Calculated properties

[r2SCAN with HSE06 band edges] Ba3Si2B6O16 [P-1, triclinic], B-site vacancy, Wyckoff site 2i, x = 0.48, y = 0.09, z = 0.25 (remark: further charges may be stable): (2-/3-) charge transition level above the VBM = 2.88 eV, (2-/3-) charge transition level below the CBM = 4.50 eV
[r2SCAN with HSE06 band edges] RbBiCr4O14 [P21/c, monoclinic], Sn-on-Bi substitution: E_ZPL (hole capture, initial charge -1) = 2.81 eV, reorganisation energy λ for hole capture by a centre of charge -1 = 0.85 eV, average phonon energy for hole capture in charge state -1 = 50 meV, lower bound on the HR factor for hole capture at charge -1 = 17.0, photoluminescence peak energy for radiative recombination of a valence-band hole with the defect in charge state -1 = 1.96 eV
[r2SCAN+rVV10] Nb2NiS5 [Cmcm, orthorhombic]: theoretical band gap = 0.00 eV
[r2SCAN meta-GGA] Cm2Ge2O7 [P1, triclinic]: net magnetic moment = 0.00 μB per formula unit
[r2SCAN+rVV10] thallium oxalate (Tl2C2O4) [Pbam, orthorhombic]: V/N = 15.2 A^3/atom; vs expt.: Tl2C2O4 (P21/c): volume 15.88 Å³/atom (296 K, diffraction)
[r2SCAN meta-GGA] RhIrPd [P-3m1]: interband ε2 at 3 eV = 13, interband ε2 at 5 eV = 4.5
[anisotropic Eliashberg theory in r2SCAN] D019 lanthanum trialuminide: r2SCAN superconducting critical temperature from the anisotropic Eliashberg equations with any spin–orbit coupling (SOC) correction applied = 0.0 K
[r2SCAN meta-GGA] Ti2PdN [P63/mmc, hexagonal]: density of electronic states at εF = 0.78 per eV per atom
[r2SCAN meta-GGA] TiTa2B6 [P6/mmm, hexagonal]: (ρλ)_max (worst transport axis) = 8.17 ×10⁻¹⁶ Ω m²
[r2SCAN + spin-orbit coupling] Ag2Ti4O9 [C2/m], holes: thermopower at 300 K for a doping level of 1e+18 cm⁻³ = 704 uV/K, thermopower at 300 K for a doping level of 1e+19 cm⁻³ = 506 uV/K, thermopower at 300 K for a doping level of 1e+20 cm⁻³ = 307 uV/K, thermopower at 300 K for a doping level of 1e+21 cm⁻³ = 105 uV/K
[r2SCAN+rVV10] C10H8Cl2N2O3S2Sb2 [P-1, triclinic]: Bader volume averaged over Cl sites = 35.0 Å³
[r2SCAN meta-GGA] AgRhS2 [P21/m, monoclinic]: stiffness matrix element C44 = 8.5 GPa, stiffness matrix element C55 = 8.7 GPa, stiffness matrix element C66 = 42.2 GPa, stiffness matrix element C15 = 0.5 GPa, stiffness matrix element C25 = -0.8 GPa, stiffness matrix element C35 = -0.1 GPa
[r2SCAN meta-GGA] CeCr2Al20 [Fd-3m, cubic]: fractional change in magnetic moment per fractional change in volume = 3.28, K = 93.7 GPa
[r2SCAN meta-GGA] Y2CuSn [Amm2, orthorhombic]: C_abs/V of a small sphere in water (400–700 nm) = 22 μm²/μm³, C_abs/V of a small sphere in water (700–1350 nm) = 6.5 μm²/μm³
[r2SCAN meta-GGA] sodium trithiophosphate (Na3POS3) [Cmc21, orthorhombic] (remark: signs depend on the cell's orientation): second-order non-linear optical coefficient d31 = 2.64 pm/V, second-order non-linear optical coefficient d32 = 1.27 pm/V, second-order non-linear optical coefficient d33 = -0.73 pm/V
[r2SCAN meta-GGA] Bi3AlMo2O12 [C2/c, monoclinic]: rate of change of the band gap with pressure = -78.2 meV/GPa, theoretical band gap volume deformation potential = 6.56 eV, theoretical derivative of the smallest direct gap with respect to ln V = 6.14 eV, K = 83.9 GPa
[r2SCAN meta-GGA] MgZn4S4Se [Imm2, orthorhombic], Al-on-Mg substitution, 1 out of 5: ΔE_sub = 2.57 eV
[r2SCAN meta-GGA] orthorhombic lanthanum yttrium oxide(121) surface [Pnma, orthorhombic]: specific surface energy = 1.13 J/m2
[rVV10] TlGaSSe [C2/m, monoclinic], +3% strain along [100], no Poisson relaxation: lowest optical-branch frequency at the BZ center (negative for an imaginary mode) = 25.90 cm⁻¹
[ensemble Monte Carlo (on r2SCAN's valleys corrected by HSE06)] ZnBe2Se3 [Cc, monoclinic]: electron drift velocity vd at E = 100 kV/cm = 1.32 10⁷ cm/s
[r2SCAN+rVV10] Cr2AlC(0001) covered by Ti2AlC(0001), fit 2: W_sep = 4.98 J/m2, minimum interfacial distance = 2.44 Å, ΔΦ (Ti2AlC relative to Cr2AlC) = -0.00138 eV
[r2SCAN meta-GGA] MgHfN2 [I41/amd, tetragonal]: rate of change of the band gap with pressure = -13.1 meV/GPa, theoretical band gap volume deformation potential = 2.64 eV, theoretical derivative of the smallest direct gap with respect to ln V = 2.64 eV, K = 201 GPa
[r2SCAN+U] LaFeO4 [I41/amd]: E above hull = 204 meV/atom, theoretical density = 4.76 g/cm3
[r2SCAN meta-GGA] MgZnPtO4 [Imma, orthorhombic], at T = 600 K: κL = 15 W/(m K), isotopically pure lattice thermal conductivity = 15 W/(m K), lattice thermal conductivity at a crystallite size of 100 nm = 8.1 W/(m K), lattice component of thermal diffusivity = 4.2 mm²/s, isochoric heat capacity Cv = 3.47 MJ/(m³ K), heat-capacity-weighted anharmonic phonon linewidth as a percentage of frequency = 1.9
[SevenNet-0 (machine-learned potential)] Cd6HfO8 [Fm-3m, cubic]: V/N = 14.3 A^3/atom
[HSE06 hybrid DFT] Ti2TaGe6(001) surface [C222, orthorhombic], film thickness 6.7 Å: density of states within about 0.2 eV of the Fermi energy = 0.627 states/eV per atom
[HSE06 hybrid DFT] Ba2YInSe5 [Cmc21, orthorhombic]: electronic contribution to the dielectric constant = 5.90, refractive index n = 2.43, Δn = 0.083, normal-incidence reflectance below the band gap = 0.174, electronic part of the polarisability (αel) = 39.6 Å³ per formula unit
[r2SCAN+U] BaMnGaF7 [C2/c]: one-dimensional rms displacement of Ba atoms at 0 K = 0.040 Å, one-dimensional rms displacement of Mn atoms at 0 K = 0.048 Å, one-dimensional rms displacement of Ga atoms at 0 K = 0.039 Å, one-dimensional rms displacement of F atoms at 0 K = 0.066 Å
[r2SCAN meta-GGA] FePdAgAu [P4mm]: C_abs/V of a small sphere in water (400–700 nm) = 18 μm²/μm³, C_abs/V of a small sphere in water (700–1350 nm) = 4.3 μm²/μm³
[GGA-PBEsol] TlNaCdO2 [C2/m, monoclinic] (remark: doubtful): static dielectric constant κ = 18.4
[r2SCAN meta-GGA] Ag5Br2F3 [C2/m]: b-axis hole effective mass = 0.51 m_0, c-axis hole effective mass = 5.1 m_0, effective mass of holes normal to the (100) plane = 8.6 m_0
[r2SCAN+rVV10] AgZnInTe3 [C2221]: V/N = 31.6 A^3/atom